Computed values

Q: What does r2SCAN give for tetragonal Zn4KAs3 [P4/mmm, #123]?
A: The formation energy is -0.39 eV per atom.

Q: What does optB86b-vdW give for rhombohedral Rh4GeTe7 [R3, #146]?
A: The formation energy is -0.40 eV per atom.

Q: What does PET-OMat-S (machine-learned potential) give for TaNbGa6 [Cmmm] (1 + 1 superlattice)?
A: The formation energy is -0.23 eV per atom.

Q: What does r2SCAN+rVV10 give for tetragonal Ni2NaP2 [I4/mmm, #139]?
A: The formation energy is -0.58 eV per atom.

Task: estimate the r2SCAN+rVV10 result for FeTaSe3 [P21/m].
Answer: formation energy -0.70 eV per atom

Task: estimate the MS2 result for hexagonal cadmium selenide [P63/mmc, #194] (remark: doubtful: it includes the strain energy of another functional's geometry).
Answer: formation energy -0.46 eV per atom
In the lab, CdSe (P63mc) shows a formation enthalpy of -136.1 kJ/mol (298 K).

Task: estimate the HSE06 result for tetragonal lead tin fluoride.
Answer: formation energy -2.32 eV per atom

Q: What does r2SCAN+rVV10 give for ZrTiNi2H6 [Amm2]?
A: The formation energy is -0.43 eV per atom.

Q: What does r2SCAN+U+rVV10 give for monoclinic Li3GeVO5 [C2/m, #12]?
A: The formation energy is -2.28 eV per atom.

Q: What does r2SCAN give for cubic PtSbSe [P213, #198]?
A: The formation energy is -0.47 eV per atom.

Q: What does PBE give for Y5Ge3 [P63/mcm]?
A: The formation energy is -0.84 eV per atom.
Experimentally, Y5Ge3 (P63/mcm) has a formation enthalpy of -718.4 kJ/mol (298.15 K).

Task: estimate the r2SCAN result for tetragonal Ni2YP2 [I4/mmm, #139].
Answer: formation energy -1.09 eV per atom

Q: What does r2SCAN+U give for ErVO3 [Pnma]?
A: The formation energy is -3.33 eV per atom.

Q: What does r2SCAN+D4 give for trigonal ZnGeP2S6 [P3, #143]?
A: The formation energy is -0.35 eV per atom.

Task: estimate the r2SCAN+rVV10 result for Rb3CuS2 [R-3c].
Answer: formation energy -1.06 eV per atom

Task: estimate the r2SCAN+rVV10 result for orthorhombic lithium tetrafluoroaluminate [Cccm, #66].
Answer: formation energy -3.66 eV per atom

Task: estimate the PBEsol result for AgCu2Ge [Fm-3m].
Answer: formation energy 0.08 eV per atom

Q: What does r2SCAN give for Ca2PbH2 [I4/mmm]?
A: The formation energy is -0.71 eV per atom.

Task: estimate the r2SCAN+rVV10 result for Cs2HAsO4·2H2O [P21/c].
Answer: formation energy -1.48 eV per atom

Task: estimate the r2SCAN+rVV10 result for MoOCl2 [C2/m].
Answer: formation energy -1.57 eV per atom
In experiments on it, the formation enthalpy is -126 kcal/mol, or -1.37 eV/atom (298 K).

Task: estimate the SevenNet-l3i5 (machine-learned potential) result for tetragonal VZrGe2 [P4/mmm, #123].
Answer: formation energy -0.25 eV per atom

Q: What does PBEsol give for Ti3NbCN3 [P4mm]?
A: The formation energy is -1.52 eV per atom.

Task: estimate the r2SCAN result for orthorhombic Ga8Rh3Np3 [Imm2, #44].
Answer: formation energy -0.65 eV per atom

Q: What does PBE give for tetragonal Mo2MnO7 [P42/m, #84]?
A: The formation energy is -1.86 eV per atom.

Q: What does r2SCAN+rVV10 give for KBaAs [P63/mmc]?
A: The formation energy is -1.01 eV per atom.

Q: What does PBEsol give for tetragonal InNa7S3 [I4/mmm, #139]?
A: The formation energy is -0.88 eV per atom.

Q: What does r2SCAN give for orthorhombic Hg2NaCsP2 [Ibam, #72]?
A: The formation energy is -0.32 eV per atom.

Task: estimate the r2SCAN+rVV10 result for BaCaCdSb2 [Cmc21].
Answer: formation energy -1.07 eV per atom

Q: What does r2SCAN give for monoclinic ReTiLaKO6 [C2/m, #12]?
A: The formation energy is -2.79 eV per atom.

Q: What does HSE06+D3 give for TlPb2O2Br [P4mm]?
A: The formation energy is -0.96 eV per atom.

Q: What does PBEsol give for rock-salt silver bromide?
A: The formation energy is -0.38 eV per atom.
As measured, it has a formation enthalpy of -99.5 kJ/mol (298 K).

Task: estimate the r2SCAN result for rhombohedral PdCoH2 [R-3m, #166].
Answer: formation energy 0.03 eV per atom